Calculated properties

When the (11-22) surface plane of BaGeTeO6 (P312) is calculated with r²SCAN+rVV10, the valence band maximum below the vacuum level is 6.6 eV.
When As2Se3 (P-1) (absolute temperature 300 K) is calculated with r²SCAN+rVV10, the ω at 50% κ_ph accumulation is 25 cm⁻¹ and the ω at 90% κ_ph accumulation is 94 cm⁻¹.
When BaAl4S7 (Pmn21) is calculated with r2SCAN, the largest ω_LO among the polar modes is 554 cm⁻¹.
We ran r²SCAN+rVV10 on the potassium calcium cadmium sulfide K2CaCd2S4 (C2/m) and found that its electron effective mass along the b axis is 0.28 m0, its m_e*[100] is 0.30 m0 and its electron effective mass perpendicular to the ab plane is 0.39 m0.
When the thulium iron boride TmFe4B (P6/mmm) is calculated with r2SCAN, the 5d-projected local density of states at the Fermi level per eV per thulium atom is 0.25, the 3d-projected local density of states at the Fermi level per eV per iron atom is 0.35 and the 2p-projected local density of states at the Fermi level per eV per boron atom is 0.19.
When the indium gallium phosphide InGaP2 (Cm) is calculated with PBEsol, the lowest q = 0 optical phonon frequency ν_opt (minus sign if imaginary) is 51.82 cm⁻¹.
When the V-Pd compound V3Pd7 (C2/m) is calculated with r2SCAN, the calculated E_gap is 0.0 eV.
When LaZr2 (Cmcm) is calculated with r2SCAN, the single-crystal elastic constant C44 is 26.7 GPa, the single-crystal elastic constant C55 is 23.5 GPa and the single-crystal elastic constant C66 is 10.0 GPa.
We ran r2SCAN on the Y-Co-Cu compound Y6Co13Cu5 (R-3m) (remark: the magnetic order is undecided) and found that its maximum local moment m_max is 1.64 μB, its saturation magnetization is 0.51 T, its magnitude of the spin polarization at the Fermi level is 22 % and its E(lowest non-FM order) − E(FM) is 3 meV per magnetic atom.
We ran r2SCAN on the Mo-Cr compound MoCr5 (Cmmm) and found that its mean atomic volume is 12 Å^3/atom.
When the Pt-In compound PtIn2 (I4/mcm) is calculated with vdW-DF-cx, the mean atomic volume is 20 Å^3/atom. Experimentally, PtIn2 (Fm-3m) has a volume of 21.48 Å³/atom (diffraction).
We ran r2SCAN on Ca4Ni3C5 (C2/m) and found that its incompressibility is 87 GPa.
We ran PET-OMat-S (machine-learned potential) on Rb2Ag2HfTe4 (C2/m) (remark: without LO-TO splitting) and found that its highest-frequency Γ mode without LO–TO splitting is 136 cm⁻¹.
We ran PET-OMAD-S (machine-learned potential) on the Pt-Cu-Ag compound Pt2Cu5Ag (I4/mmm) and found that its mean atomic volume is 13 Å^3/atom.
When the (001) surface plane of manganese gallium selenide MnGa2Se4 (I-4) (top layer half a layer of Ga, then 2 Se, from the bulk band edges) is calculated with HSE06, the CBM depth below vacuum is 3.5 eV.
We ran r²SCAN+rVV10 on C26H26F2O2Ti (C2) and found that its energy offset between the first and second valence bands is 0.04 eV.